Simulation summary

| compound | space group | system | method | refractive index n at 589 nm with electron-hole interaction | measured |
|---|---|---|---|---|---|
| orthorhombic InOBr | Pmmn | - | G0W0+BSE | 2.127 | - |
| c-BN | - | ε_[001] = +2%, uniaxial | HSE06+BSE | 2.245 | unstrained BN (F-43m): refractive index 2.1 (300 K, infrared) |
| orthorhombic Na2PtS2 | Cmc21 | - | G0W0+BSE | 2.582 | - |
| LiCaCoH6 | F-43m | +2% biaxial strain in the (110) plane | HSE06+BSE | 2.037 | - |
| orthorhombic SrMg3O4 | Cmmm | fixed CaMg3O4 cell | HSE06+BSE | 1.873 | - |
| tetragonal AlB3N4 | P-4m2 | under an applied pressure of 3 GPa | HSE06+BSE | 2.156 | - |
| orthorhombic YLuO3 | Pnma | - | HSE06+BSE | 2.083 | - |
| MgZn3S2Se2 | R3m | - | G0W0+BSE | 2.484 | - |